Simulation summary

crystal & space group & method & remark & largest atomic magnetic moment [μB] & spontaneous magnetization [T] & modulus of the electron spin polarization P(E$_{F}$) [%] & energy of the lowest non-ferromagnetic order relative to the ferromagnetic state [meV per magnetic atom] & observed \\
\hline
2H-BaCoO3 & P63/mmc & r2SCAN & the magnetic order is undecided & 0.77 & 0.18 & 100 & 2 & ordered moment 0.53 μB (for Co, by neutron diffraction, on a powder) \\